AlHfTi6 in P-6m2, hexagonal
functional: optB88-vdW
volume per atom: 17.7 Å^3/atom

molybdenum(IV) telluride in P-6m2, hexagonal
functional: r2SCAN+rVV10
remark: has imaginary modes
most imaginary phonon frequency: -8 cm^-1
max. phonon frequency: 293 cm^-1

quartz-type germanium oxide, -3% biaxial strain in the (0001) plane
functional: HSE06
min. optical phonon freq. at Γ (imag. as negative): 128.4 cm^-1

Sc2LaGe3 in P2_1/c, monoclinic
functional: r2SCAN
remark: the magnetic order is undecided
site magnetic moment (max.): 0.09 Bohr magnetons
μ_0M: 0.03 T
unsigned degree of spin polarisation at E_F: 2 %

Y2Pd5Si2 in P4/mmm, Sn substituting for Si, 1 in 8
functional: HSEsol
electronic density of states near the Fermi level (within about 0.4 eV): 0.264 states/eV per atom

scandium(III) oxide in Pbcn, orthorhombic
functional: r2SCAN
volume per atom: 11.3 Å^3/atom
measured: Sc2O3 (Ia-3): volume 11.89 Å³/atom (296 K, diffraction)

K3GeSe3 in C2/m
functional: r2SCAN
min. optical phonon freq. at Γ (imag. as negative): 46.87 cm^-1
mean high-frequency relative permittivity: 4.037
n_avg (long-wavelength limit, mean over directions): 2.009

Sn2BeMgP4 in I-4, tetragonal
functional: r2SCAN + SOC
ratio of electrical conductivity to relaxation time at 900 K without doping: 0.0015 ×10¹⁸ per Ω m s

ErAu in Pm-3m, (100) surface, ending in Au over Er
functional: r2SCAN
WF: 4.43 eV

Y2AsSe in P4/mmm, tetragonal
functional: r2SCAN
free-carrier plasma frequency: 4.81 eV
root mean square (RMS) electron velocity on the Fermi surface: 8.30 ×10⁵ m/s
ρ_0 × λ: 18.0 ×10⁻¹⁶ Ω m²
lowest plasma frequency ω_p: 4.73 eV
plasma frequency along the direction where it is highest: 4.95 eV
product of bulk resistivity and mean free path (ρ_0λ) along the optimal axis: 17.6 ×10⁻¹⁶ Ω m²

W8RuAl15O48 in P312, trigonal
functional: HSE06
mass density: 6.79 g/cm³
signed distance to the hull of all other phases (positive above): 76 meV atom⁻¹

Au3Ba2Si in Pmm2, orthorhombic, neutral Va_Ba (next to 8 Au and 4 Si), 24-atom cell
functional: r2SCAN
electronic density of states near the Fermi level (within about 0.4 eV): 0.506 states/eV per atom

Ca3Si9B36C in R3m, rhombohedral, at 600 K
functional: r2SCAN
a-axis lattice thermal conductivity: 15 W/mK
phonon thermal conductivity along b: 15 W/mK
lattice thermal conductivity along [001]: 14 W/mK

Cu2ZrK2S4 in C2/m, monoclinic, on the lattice of K2ThCu2S4
functional: HSE06
calculated bandgap energy: 1.31 eV

Y2MgAu2 in P4/mbm
functional: r2SCAN
ε″ (interband, 3 eV): 6.8
ε″ (interband, 5 eV): 6.3

SnCrBa2O6 in I4/mmm, tetragonal
functional: r2SCAN+U shifted to the HSE06 gap
long-wavelength refractive index: 2.20
high-frequency dielectric constant ε_∞: 4.83
refractive index at 589 nm: 2.32
optical absorption edge at 1 μm⁻¹ (direct transitions only): 2.66 eV
calculated absorption edge offset above E_g: 0.52 eV
optical absorption edge at 10 μm⁻¹ (direct transitions only): 2.98 eV

ZnSrSb2 in Pnma, orthorhombic
functional: r2SCAN+rVV10
real permittivity ε′ at 633 nm: 6.8
imaginary relative permittivity (2nk) at 633 nm: 8.9

GaAl12 in R-3
functional: r2SCAN
mass density: 3.14 g/cm³
signed distance to the hull of all other phases (positive above): 15 meV atom⁻¹
cohesive energy (E_coh): 3.52 eV per atom
total DOS at the Fermi energy: 0.37 per eV per atom

AuZn5 in Cmmm
functional: r2SCAN
electronic density of states near the Fermi level (within about 0.2 eV): 0.253 states/eV per atom

glassy Ta0.8Ni0.2
functional: r2SCAN
remark: a learned potential made the glass; some cells are partly ordered
harmonic c_V at 500 K: 0.157 J/(g K)
harmonic c_V at 600 K: 0.158 J/(g K)

GaMn3V2 in Cmmm, orthorhombic
functional: r2SCAN
per-atom electron population of the occupied V(3d) states: 3.9
centroid of the occupied V 3d PDOS (E_F = 0): -1.94 eV
per-atom electron population of the occupied Mn(3d) states: 5.8
centroid of the occupied Mn 3d PDOS (E_F = 0): -2.60 eV
per-atom electron population of the occupied Ga(4s) states: 1.2
centroid of the occupied Ga 4s PDOS (E_F = 0): -7.36 eV

RuCuBr6 in C2/m, monoclinic
functional: r2SCAN+rVV10
effective hole mass for density of states calculations: 5.8 m0
effective density of states in the valence band at 300 K: 3.5e+20 cm^-3
VB1–VB2 splitting in the spin channel of the VBM: 0.00 eV

cubic CdS(110) on top of ZnSiAs2(101)
functional: r2SCAN+rVV10
W_sep: 0.88 J/m²
closest atomic contact across the interface: 2.24 Å
interface dipole Δ: 0.20 eV

Hf4GaAlC2 in P-6m2
functional: r2SCAN
ε″ (interband, 0.5 eV): 26
ε″ (interband, 0.75 eV): 19
ε″ (interband, 1 eV): 18
ε″ (interband, 1.25 eV): 16
ε″ (interband, 1.5 eV): 18
ε″ (interband, 2 eV): 16